Within r2SCAN+rVV10, RbAgZn2Cl6 (C2/c) is found to have a m_e* of 0.45 m_e.
Within r2SCAN+rVV10, Tl3OsBr2Cl6 (C2/m) is found to have a main component V_zz of the EFG tensor at Br of 5.84 ×10²¹ V/m², an EFG asymmetry parameter η at the Br site of 0.70, a size of the Br NMR quadrupolar coupling C_Q of 43.6 MHz and a max. NQR freq. (Br) of 23.5 MHz.
Sc4GeSe2O (P2/m) was studied in HSE06, where its calculated band gap equals 0.0 eV.
TlReO2F4 (P-421m) was studied in r2SCAN+rVV10, where its calculated band gap equals 3.0 eV.
Within r2SCAN, Sr3AlO4F (I4/mcm) is found to have a hole effective mass m_h* in the (001) plane of 2.6 m_e and an effective hole mass along the crystallographic c axis of 1.6 m_e.
Within r2SCAN, La2AgC2 (C2/c) is found to have a Fermi-level DOS projected onto La 5d orbitals (per eV per La atom) of 0.78, a Fermi-level DOS projected onto La 4f orbitals (per eV per La atom) of 0.097, a Fermi-level DOS projected onto Ag 4d orbitals (per eV per Ag atom) of 0.028 and a Fermi-level DOS projected onto C 2p orbitals (per eV per C atom) of 0.26.
Within HSE06 with r2SCAN's spin-orbit shift, a bilayer with HfSe2 on top of In2Se3-oct is found to have a calculated bandgap of In2Se3-oct of 1.50 eV and a calculated bandgap of HfSe2 of 1.13 eV.
Within r2SCAN, Zr3As2 (Pnma) (remark: metallic, and in good metals electrons carry most of the heat) is found to have a ratio of bulk modulus to shear modulus of 1.98, a speed of longitudinal sound waves of 5.65 km s⁻¹, a v_t of 3.11 km s⁻¹, a mean sound velocity v_m of 3.46 km s⁻¹, a Debye temperature of 378 K and a κ_ph,min of 0.89 W/(m·K).
Within LAK, R-phase bismuth ferrite ((0001) in-plane biaxial strain of -1%) is found to have a net magnetic moment μ of 0.0 Bohr magnetons per atom. Measurements on BiFeO3 (perovskite) find a saturation moment per atom of 0.01 μB (in a saturating field, 5 K, weak ferromagnetism of canted antiferromagnet, epitaxial film, SQUID magnetometry).
Mg_Sb in antimony telluride (R-3m) was studied in a hydrogen-like model (on r2SCAN+rVV10's band mass) (remark: a hydrogen-like estimate), where its acceptor ionisation energy (E_A − E_V) equals 0.00 eV and its min(E_T − E_V, E_C − E_T) for the deepest defect level equals 0.00 eV.
Within r2SCAN, magnesium orthosilicate (P-3m1) is found to have a cell volume per atom of 10 Å³ per atom. Experiment gives Mg2SiO4 (Pnma) a volume of 10.37 Å³/atom (295 K, diffraction).
amorphous Ta31Ti27Zr27Y15 oxide was studied in r2SCAN+rVV10 (remark: a learned potential made the glass; this method failed its lab check; its conductivities tend to be low), where its thermal conductivity at 300 K from Allen-Feldman theory equals 0.878 W/(m·K) and its thermal diffusivity D at T = 300 K equals 0.359 mm²/s.
Within r2SCAN, La2MgIn (Pmmm) is found to have an absorptive part of the interband relative permittivity at 3 eV of 9.4 and an absorptive part of the interband relative permittivity at 5 eV of 5.8.
Within a learned potential, harmonic, on a structure that the potential relaxed and DFT didn't, K3NaGa4O8 (Pca21) is found to have a MLIP-predicted lowest ω_opt(Γ) (< 0 if imaginary) of 46 cm-1, a MLIP highest zone-center phonon frequency without the non-analytical correction of 809 cm-1, a lowest vibrational wavenumber among modes that double the unit cell (machine-learned force field, negative when imaginary) of 35 cm-1, a most negative phonon frequency (MLIP, 0 if no imaginary modes) of 0 cm-1, a highest phonon wavenumber calculated with a machine-learning force field of 809 cm-1 and an average phonon frequency from a machine-learning interatomic potential of 323 cm-1.
Sn_In in CdIn4As4Se (R3m) (3a (0, 0, 0.4)) was studied in HSE06, where its ε(+1/0) − E_v equals 0.43 eV and its donor ionization energy (+1/0) equals 0.00 eV.
Within r2SCAN, Ca2AlTiSi2O9F (P-1) is found to have an electron effective mass m_e* along the b direction of 0.79 m_e and a CB effective mass m_e* at 9° from the a* direction of 7.7 m_e.
Within r2SCAN, BaSrIr2 (Amm2) is found to have a DOS at E_F with SOC of 0.44 per eV per atom.
Within r2SCAN, Mg3Ag2Zn2P4 (P-3m1) is found to have an absorptive part of the interband relative permittivity at 0.5 eV of 5.5, an absorptive part of the interband relative permittivity at 0.75 eV of 0.93, an absorptive part of the interband relative permittivity at 1 eV of 1.3, an absorptive part of the interband relative permittivity at 1.25 eV of 2.5, an absorptive part of the interband relative permittivity at 1.5 eV of 3.3 and an absorptive part of the interband relative permittivity at 2 eV of 6.6.
Within HSE06, L12 CrPd3 (+6.75% [110]/[001] shear strain) (remark: not the ground state) is found to have a lowest Γ-point phonon frequency excluding acoustic modes (imaginary reported as negative) of 121.0 cm-1.
Within r2SCAN, LaRhAu (P21/c) is found to have a Fermi-level DOS projected onto La 5d orbitals (per eV per La atom) of 0.38, a Fermi-level DOS projected onto La 4f orbitals (per eV per La atom) of 0.039, a Fermi-level DOS projected onto Rh 4d orbitals (per eV per Rh atom) of 0.38 and a Fermi-level DOS projected onto Au 5d orbitals (per eV per Au atom) of 0.058.
VNi2P3 (Pmc21) was studied in r2SCAN, where its Fermi-level DOS projected onto V 3d orbitals (per eV per V atom) equals 0.93, its Fermi-level DOS projected onto Ni 3d orbitals (per eV per Ni atom) equals 0.42 and its Fermi-level DOS projected onto P 3p orbitals (per eV per P atom) equals 0.22.
Within r2SCAN, Cu4NiSi2S7 (P1) (300 K) is found to have a κ_lat (a axis) of 5.4 W/(m·K), a LTC along the b-axis of 5.1 W/(m·K) and a LTC along the c-axis of 5.2 W/(m·K).
Within HSE06+D3, C2H6Se6 (P21/c) (-0.5% [010] uniaxial strain) is found to have a cell volume per atom of 21 Å³ per atom.
Within r2SCAN, SrNiZn2 (R-3m) is found to have an absorptive part of the interband relative permittivity at 3 eV of 5.4 and an absorptive part of the interband relative permittivity at 5 eV of 5.2.